| Formula | Symmetry | Case | experiment | Method | Result |
|---|---|---|---|---|---|
| CuI3Mg | R-3m | - | - | r²SCAN+rVV10 | ρ_calc 5.01 g/cm³; signed distance to the hull of all other phases (positive above) 7 meV atom⁻¹; E_coh 2.87 eV/atom |
| InMnO3 | Pnma | - | - | PBE | ρ_calc 6.52 g/cm³; signed distance to the hull of all other phases (positive above) 75 meV atom⁻¹; E_coh 4.65 eV/atom; D(E_F) 0.15 per eV per atom |
| Mg3Hg2 | P4/mbm | - | - | r2SCAN | ρ_calc 7.27 g/cm³; signed distance to the hull of all other phases (positive above) 29 meV atom⁻¹; E_coh 1.41 eV/atom; D(E_F) 0.31 per eV per atom |
| AlB4NO6 | P63mc | - | - | r2SCAN | ρ_calc 3.31 g/cm³; E_coh 6.72 eV/atom |
| double perovskite Ca2MnO6Re | - | - | - | PBE | ρ_calc 5.89 g/cm³; signed distance to the hull of all other phases (positive above) 36 meV atom⁻¹; E_coh 5.64 eV/atom; D(E_F) 0.41 per eV per atom |
| Zr7Sn | Pm-3 | no spin | - | r2SCAN | ρ_calc 6.88 g/cm³; E_coh 5.54 eV/atom; D(E_F) 1.50 per eV per atom |
| monoclinic Gd2O3 | C2/m | - | density = 8.298 g/cm³ (monoclinic) | PBE | ρ_calc 8.18 g/cm³; signed distance to the hull of all other phases (positive above) 38 meV atom⁻¹; E_coh 6.77 eV/atom |
| Cu2FeTiS4 | P-42m | - | - | r2SCAN | ρ_calc 3.66 g/cm³; signed distance to the hull of all other phases (positive above) 54 meV atom⁻¹; E_coh 4.43 eV/atom |
| CsNaSr2Cl6 | Pmn21 | - | - | r²SCAN+rVV10 | ρ_calc 2.91 g/cm³; E_coh 3.97 eV/atom |
| Pt8Rh8Sc6Si7 | Fm-3m | - | - | r2SCAN | ρ_calc 10.75 g/cm³; signed distance to the hull of all other phases (positive above) 33 meV atom⁻¹; E_coh 6.13 eV/atom; D(E_F) 0.50 per eV per atom |
| AuLaSb2 | P4/nmm | - | a = 4.434, c = 10.472 Å (tetragonal ZrCuSi2 type, powder XRD) | PBEsol | ρ_calc 9.521 g/cm³; ⟨d_NN⟩ 3.010 Å; lattice parameter a 4.421 Å; c 10.34 Å; average Au-site bond length (8 nearest neighbors) 2.983 Å |
| SbSiZr | Cmcm | - | - | r2SCAN | ρ_calc 6.45 g/cm³; signed distance to the hull of all other phases (positive above) 275 meV atom⁻¹; E_coh 4.68 eV/atom; D(E_F) 0.46 per eV per atom |
| BiK5O4W | C2 | without spin polarization | - | r2SCAN | ρ_calc 3.71 g/cm³; E_coh 4.04 eV/atom |
| TaNbReB | Amm2 | - | - | r2SCAN | ρ_calc 14.14 g/cm³; signed distance to the hull of all other phases (positive above) 37 meV atom⁻¹; E_coh 7.67 eV/atom; D(E_F) 0.24 per eV per atom |
| SiTeZr | P4/nmm | - | density = 6.309 g/cm³ (tetragonal, X-ray density from lattice parameters) | r²SCAN+rVV10 | ρ_calc 6.11 g/cm³; signed distance to the hull of all other phases (positive above) -44 meV atom⁻¹; E_coh 5.33 eV/atom; D(E_F) 0.22 per eV per atom |
| LiNa2O4V | I-4 | - | - | r2SCAN | ρ_calc 2.70 g/cm³; E_coh 4.87 eV/atom |
| Cl3Fe | Cm | - | Cl3Fe (R-3): density = 2.898 g/cm³ (298 K), cohesive energy = 1180.8 kJ/mol (standard enthalpy of atomisation at 298 K) | r²SCAN+rVV10 | ρ_calc 2.86 g/cm³; signed distance to the hull of all other phases (positive above) 46 meV atom⁻¹; E_coh 3.32 eV/atom |
| Co2GeLaSi | I4mm | - | - | r2SCAN | ρ_calc 7.08 g/cm³; signed distance to the hull of all other phases (positive above) 1 meV atom⁻¹; E_coh 4.98 eV/atom; D(E_F) 0.59 per eV per atom |
| CrPTi | Pnma | - | - | r2SCAN | ρ_calc 5.43 g/cm³; signed distance to the hull of all other phases (positive above) -68 meV atom⁻¹; E_coh 4.80 eV/atom; D(E_F) 0.27 per eV per atom |
| TiPdGe | P21/m | - | - | r2SCAN | ρ_calc 8.10 g/cm³; signed distance to the hull of all other phases (positive above) 7 meV atom⁻¹; E_coh 4.95 eV/atom; D(E_F) 0.34 per eV per atom |
| CaSn2Cl6 | R-3m | - | - | r²SCAN+rVV10 | ρ_calc 3.14 g/cm³; signed distance to the hull of all other phases (positive above) 80 meV atom⁻¹; E_coh 3.56 eV/atom |
| GeWO4 | Pmmn | - | - | r²SCAN+D4 | ρ_calc 5.39 g/cm³; signed distance to the hull of all other phases (positive above) 155 meV atom⁻¹ |
| MnO4Tc | P21/c | - | - | r2SCAN | ρ_calc 5.94 g/cm³; signed distance to the hull of all other phases (positive above) 5 meV atom⁻¹; E_coh 5.31 eV/atom |
| Li2AgAs | Cmcm | - | - | r²SCAN+rVV10 | ρ_calc 4.66 g/cm³; signed distance to the hull of all other phases (positive above) 48 meV atom⁻¹; E_coh 2.87 eV/atom |
| I2Pb | P-3m1 | - | I2Pb (2H, P-3m1): density = 6.16 g/cm³ | r²SCAN+rVV10 | ρ_calc 6.01 g/cm³; signed distance to the hull of all other phases (positive above) -732 meV atom⁻¹; E_coh 2.74 eV/atom |
| CdNpO4 | Cmmm | - | - | r2SCAN | ρ_calc 8.15 g/cm³; signed distance to the hull of all other phases (positive above) -65 meV atom⁻¹; E_coh 5.28 eV/atom |
| Br2GeSc2 | R-3m | - | - | r²SCAN+rVV10 | ρ_calc 4.36 g/cm³; signed distance to the hull of all other phases (positive above) -40 meV atom⁻¹; E_coh 4.62 eV/atom |
| CsF3Sn | R3c | - | - | r2SCAN | ρ_calc 4.40 g/cm³; signed distance to the hull of all other phases (positive above) 41 meV atom⁻¹; E_coh 3.99 eV/atom |
| CsI5Tl4 | R-3m | - | - | PBE | ρ_calc 5.49 g/cm³; signed distance to the hull of all other phases (positive above) 7 meV atom⁻¹; E_coh 2.38 eV/atom |
| Sr2ZrReO6 | P21/c | - | - | r2SCAN | ρ_calc 6.88 g/cm³; signed distance to the hull of all other phases (positive above) 31 meV atom⁻¹; E_coh 6.34 eV/atom |
| Ba2Cd2Mg | Immm | - | - | r²SCAN+rVV10 | ρ_calc 4.91 g/cm³; E_coh 2.04 eV/atom |
| Ge2Pd2Sr | I4/mmm | - | - | PBE | ρ_calc 7.26 g/cm³; signed distance to the hull of all other phases (positive above) -32 meV atom⁻¹; E_coh 4.01 eV/atom; D(E_F) 0.57 per eV per atom |